Calculated properties

ZrRuPt2 intermetallic [P4/mmm] was studied in r²SCAN, where its cell volume per atom equals 15.8 A^3/atom.

In the lab, unstrained MgSO4 (Pnma) shows a volume of 11.39 Å³/atom (300 K, diffraction). MgSO4 [I-4] (-0.5% [001] uniaxial strain) was studied in r²SCAN, where its cell volume per atom equals 16.9 A^3/atom.

the rubidium silver antimonide Rb3Ag3Sb2 [R-3m] was studied in r²SCAN+D3(BJ), where its cell volume per atom equals 32.8 A^3/atom.

the manganese zinc nitride Mn2ZnN [C2/m] was studied in r²SCAN, where its cell volume per atom equals 11.9 A^3/atom.

Ti2AgAu intermetallic [P2/m] (superlattice, 4/4 stacking) was studied in MACE-MPA-0 (machine-learned potential), where its cell volume per atom equals 17.1 A^3/atom.

Within r²SCAN+rVV10, MnZn2Ga2P4 [P3m1] is found to have a cell volume per atom of 18.8 A^3/atom.

inverse Heusler Ti2FeGa [F-43m] (-1.2% [111] uniaxial strain) was studied in TM, where its cell volume per atom equals 13.6 A^3/atom.

Experimentally, SrS (Fm-3m) has a volume of 27.14 Å³/atom (diffraction). B1 SrS was studied in revPBE+D3, where its cell volume per atom equals 26.7 A^3/atom.

In experiments on K3VO4 (I-42m), the volume is 17.82 Å³/atom (diffraction). the potassium vanadium oxide K3VO4 [I-42m] was studied in r²SCAN, where its cell volume per atom equals 20.1 A^3/atom.

the scandium indium nitride Sc2InN [Cmcm] was studied in r²SCAN, where its cell volume per atom equals 16.9 A^3/atom.

Ag3Po2 [P-42_1m] was studied in r²SCAN, where its cell volume per atom equals 27.4 A^3/atom.

Within r²SCAN+rVV10, MgHgZn2S3Se [Cm] is found to have a cell volume per atom of 22.4 A^3/atom.

Tb2Sn2O7 [Fd-3m] was studied in r²SCAN, where its cell volume per atom equals 12.8 A^3/atom.

As measured, unstrained RhIn (Pm-3m) has a volume of 16.32 Å³/atom (diffraction). CsCl-type RhIn [Pm-3m] (ε_biax = -3% in the (001) plane) was studied in PBEsol, where its cell volume per atom equals 16.2 A^3/atom.

Within LC-ωPBE, Cu2CaSiSe4 [I-42m] is found to have a cell volume per atom of 22.6 A^3/atom.

Measurements on Ba2Ir4In13 (Cmc21) find a volume of 23.47 Å³/atom (293 K, diffraction). Ba2Ir4In13 intermetallic [Cmc2_1] was studied in r²SCAN, where its cell volume per atom equals 23.8 A^3/atom.